Computed values

1. NpTl2I4Br2 (space group C2/m, monoclinic): r²SCAN+rVV10 magnetic moment 0.0 μB/atom
2. diamond-cubic germanium, nitrogen on a lattice site paired with gallium on a lattice site (N_Ge–Ga_Ge): r²SCAN binding energy (positive if they attract) (Ga_Ge(-1) + N_Ge(+1) → Ga_Ge–N_Ge(0)) 0.82 eV
3. Ti2ZrMgN (space group P4/mmm, tetragonal): r²SCAN states at the Fermi level 0.66 per eV per atom
4. CaMgGeCl6 (space group P42nm): r²SCAN+SOC valence spin splitting 0.00 meV, conduction spin splitting 51 meV
5. ScRuCuZn (space group Pmmm): r²SCAN absorption of a small sphere in water (400 to 700 nm) 13 μm²/μm³, absorption of a small sphere in water (700 to 1350 nm) 4.1 μm²/μm³
6. AlCoGe (space group Pnma, orthorhombic): PET-OMat-S (machine-learned potential) shear modulus (Hill average) 64.78 GPa, Young's modulus (Hill average) 164.0 GPa, highest zone-centre vibration of the computed cell 368.1 cm⁻¹, Poisson's ratio (Hill average) 0.266, longitudinal speed of sound in a polycrystal 5.820 km/s, transverse speed of sound in a polycrystal 3.287 km/s
7. NH4AmHP3O10 (space group P-1, triclinic): r²SCAN+rVV10 site moments (Am) 5.47 μB
8. Ba2MgSb2 (space group Ibam), at 600 K: r²SCAN+rVV10 cubic forces at classical thermal displacements percent of harmonic 28, four phonon percent of heat carrying phonons scattering 16, tunnelling percent of conductivity 17
9. Zr3Ca4O10 (space group Pbca, orthorhombic): HSE06 volume 13 Å³/atom
10. Al2Pt9Co (space group P4/mmm, tetragonal): r²SCAN+SOC spin magnetisation 0.23 T
11. ordered PtGa0.75Al0.25 (space group R3, rhombohedral): r²SCAN unscreened plasma energy of free electrons 3.18 eV, lowest plasmon 18.18 eV, sunlight absorbed by an opaque piece 46 %, daylight through a 10 nm film 21 %, width of hyperbolic range 0.00 eV, mean interband ε2 from 800 to 2500 nm 26
12. rubidium hydride (RbH) (space group P6_3/mmc, hexagonal): optB88-vdW volume 24 Å³/atom [lab value: RbH (Fm-3m): volume 27.50 Å³/atom (diffraction)]